DFT results

When RbTc₄O₈ [I4/m, no. 87] (u: 3.3, j: 0.41, double counting: following, bands: r2scan, kelvin: 600) is calculated with r2SCAN+DMFT at 600 K with U = 3.3 eV and J = 0.41 eV, paramagnetic, the paramagnet's gap by DMFT is 0.0 eV, the paramagnet's largest lasting local moment along one axis by DMFT is 1.37 μB and the largest instantaneous local moment along one axis by DMFT is 2.06 μB.
When Ta₂VFe₄Al [P4/mmm, no. 123] (double counting: fixed, bands: r2scan, kelvin: 600) is calculated with r2SCAN+DMFT at 600 K with a fixed double counting, paramagnetic, the paramagnet's gap by DMFT is 0.0 eV, the paramagnet's largest lasting local moment along one axis by DMFT is 0.47 μB and the largest instantaneous local moment along one axis by DMFT is 1.88 μB.
When HfTa₂C₃ [Immm, no. 71] is calculated with r2SCAN+DMFT at 600 K with a fixed double counting, paramagnetic, the paramagnet's gap by DMFT is 0.0 eV, the mass enhancement by DMFT is 1.03, the largest instantaneous local moment along one axis by DMFT is 1.60 μB and the paramagnet's largest lasting local moment along one axis by DMFT is 0.06 μB.
When CuNiO₃ [R-3, no. 148] (double counting: following, bands: r2scan, kelvin: 600) is calculated with r2SCAN+DMFT at 600 K with no U on the anions, paramagnetic, the paramagnet's gap by DMFT is 0.0 eV, the paramagnet's largest lasting local moment along one axis by DMFT is 0.07 μB and the largest instantaneous local moment along one axis by DMFT is 1.23 μB.
We ran PBEsol+DMFT at 600 K with a fixed double counting, paramagnetic on Zr₂Nb₃Fe₇ [P-3m1, no. 164] (double counting: fixed, bands: pbesol, kelvin: 600) and found that its paramagnet's gap by DMFT is 0.0 eV, its mass enhancement by DMFT is 1.73, its electronic heat capacity coefficient γ by DMFT, per formula unit is 88.5 mJ/(mol K²), its paramagnet's largest lasting local moment along one axis by DMFT is 0.73 μB and its largest instantaneous local moment along one axis by DMFT is 1.94 μB.
We ran r2SCAN+DMFT at 600 K with a fixed double counting, paramagnetic on FeAl [P4/mmm, no. 123] and found that its paramagnet's gap by DMFT is 0.0 eV. As measured, FeAl (Pm-3m) has a band gap of 0 eV (metallic, no gap).
We ran r2SCAN+DMFT at 600 K, paramagnetic on Sr₄HfV₃O₁₂ [Im-3m, no. 229] (double counting: following, bands: r2scan, kelvin: 600) and found that its paramagnet's gap by DMFT is 0.0 eV, its paramagnet's largest lasting local moment along one axis by DMFT is 0.68 μB and its largest instantaneous local moment along one axis by DMFT is 1.56 μB.
When TiSnSb [Fddd, no. 70] is calculated with PBEsol+DMFT at 600 K with a fixed double counting, paramagnetic, the paramagnet's gap by DMFT is 0.0 eV, the mass enhancement by DMFT is 1.20, the electronic heat capacity coefficient γ by DMFT, per formula unit is 5.3 mJ/(mol K²), the largest instantaneous local moment along one axis by DMFT is 1.66 μB and the paramagnet's largest lasting local moment along one axis by DMFT is 0.20 μB.